| Formula | Space group | System | Theory | Calculated band gap [eV] | measured |
|---|---|---|---|---|---|
| potassium magnesium phosphate | P21/c, No. 14 | - | DFT-HSE06 | 6.50 | - |
| Eu2CsI5 | P21/c, No. 14 | - | DFT-HSE06 | 3.55 | - |
| Hg3Zn3Se2S4 | Cm, No. 8 | - | DFT-HSE06 | 1.33 | - |
| IrVSi | P-6m2, No. 187 | - | DFT-HSE06 | 0.00 | - |
| Sn7PdSi16O48 | P2, No. 3 | - | DFT-HSE06 | 3.35 | - |
| sodium zinc fluoride | R3c, No. 161 | - | B3PW91 | 6.37 | - |
| Cd6Se5Te | P3m1 | - | HSE12 | 1.18 | - |
| L10 PtV | - | +2% uniaxial strain along [001], other dimensions held | DFT-HSE06 | 0.00 | - |
| Cs2KRhC6N6 | P21/c, No. 14 | - | DFT-HSE06 | 7.16 | - |
| Pb2BaCs2S4 | C2/m, No. 12 | - | DFT-HSE06 | 1.94 | - |
| ZnCd4S3Se2 | Cm, No. 8 | (0 1 0) facet, 8.2 Å film | HSE03 | 2.41 | - |
| Sn2PbBaO6 | Pmm2, No. 25 | - | DFT-r2SCAN | 1.77 | - |
| AlZn2Ag3Li2F12 | I41/a, No. 88 | - | DFT-HSE06 | 3.86 | - |
| Co2Ge2Si | P-3m1, No. 164 | - | PBEsol+DMFT | 0.00 | - |
| AgBiO2 | P21/m | - | DD-RSH-CAM with spin-orbit coupling | 2.95 | - |
| GaAl3O4 | P1, No. 1 | - | vdW-DF2 | 2.25 | - |
| C7H7Cl2NO2S | P-1, No. 2 | - | DFT-HSE06 | 4.50 | - |
| Pd4Ti2HfSb4 | I-42m, No. 121 | - | DFT-r2SCAN | 0.77 | - |
| CeTl2KCl6 | P21/c, No. 14 | - | DFT-HSE06 | 4.67 | - |
| chalcopyrite MgSiAs2 | I-42d | - | DFT-HSE06 | 1.84 | optical gap 1.83 eV (at an unstated temperature) |
| Mo5Ti3 | C2/m, No. 12 | - | DFT-HSE06 | 0.00 | - |
| Ag2GeS2Te | Cmc21, No. 36 | - | v2-sregTM | 0.74 | - |
| Nb2TaSiC4 | P3m1, No. 156 | P3m1 order with 30% unlike pairs | DFT-HSE06 | 0.00 | - |
| FrSrAs | P4/nmm | - | DFT-HSE06 | 1.35 | - |